Simulation summary

| formula | space group | functional | remark | result | observed |
|---|---|---|---|---|---|
| Y4Al4O11 (1-12) | P1, triclinic | r2SCAN | - | surface energy 1.53 J/m2 | - |
| Li2CaMg3Au6 | Cmmm | OFR2 | - | density of states within about 0.4 eV of the Fermi level 0.313 states/eV per atom; energy of mixing from CaMgAu2 and LiMgAu2 in the P4/mmm structure 37.70 meV/atom | - |
| CuV2Te4 | C2/m, monoclinic | r2SCAN+rVV10 | the magnetic order is undecided | largest atomic moment 1.96 μB; magnetisation 0.27 T; size of the spin polarisation at Fermi level 14 %; lead of parallel spins over the best other order 4 meV per magnetic atom | - |
| SrZnOsO5 | P-1, triclinic | r2SCAN | - | volume 13.1 Å³/atom | - |
| C3H10ClNO3 | P212121, orthorhombic | r2SCAN+rVV10 | - | volume 9.7 Å³/atom | volume 10.04 Å³/atom (150 K, diffraction) |
| Ag5ZnGa8 | I-4 | r2SCAN | - | interband ε2 (0.5 eV) 192; interband ε2 (0.75 eV) 125; interband ε2 (1 eV) 84; interband ε2 (1.25 eV) 66; interband ε2 (1.5 eV) 49; interband ε2 (2 eV) 24 | - |
| Gd2HfO5 | C2/c | r2SCAN | - | volume 14.5 Å³/atom | - |
| WMoIrAl | Pmmm, orthorhombic | HSE06 | doubtful | mean Fermi velocity 4.671 10⁵ m/s | - |